DFT results

Compound & Symmetry & observed & Functional & Remark & Magnetic moment [μB/atom] \\
\hline
Bi₂AgLiNa₄ & P-6m2 & - & r²SCAN & - & 0.00 \\
Zn₄Mg₃Pr & Im-3m & - & r²SCAN & 4f moments left out & 0.00 \\
Al₂MgS₄ & R-3m & - & r²SCAN & - & 0.00 \\
MgTiO₄H₂ & Pm & - & r²SCAN & - & 0.00 \\
U3Si & Pmmn & - & PBE & - & 0.00 \\
CoNiLa₂O₆ & R-3 & - & r2SCAN+U & - & 0.30 \\
Y2TlC & P63/mmc & - & r²SCAN & - & 0.00 \\
ReTaB₂ & Amm2 & - & r²SCAN & - & 0.00 \\
Hf₃Al₃Li₄O₁₂Cl & P-43n & - & r²SCAN & - & 0.00 \\
PdFe & R-3m & Fe0.5Pd0.5 (alloy, Fm-3m): saturation moment per atom 1.604 μB & PBE & - & 1.59 \\
CrKRbF₅ & C2/m & - & r²SCAN & - & 0.00 \\
MoPa₃ & Fm-3m & - & r²SCAN & the magnetic order is undecided & 0.26 \\
MgClF & Pnma & - & PBE & - & 0.00 \\
MoCrAc₂O₆ & P2₁/c & - & r2SCAN+U & - & 0.00 \\
AgYS₂ & P3m1 & - & r²SCAN & - & 0.00 \\
Bi₁₃Ni₄I₆ & Immm & - & r2SCAN+rVV10 & - & 0.00 \\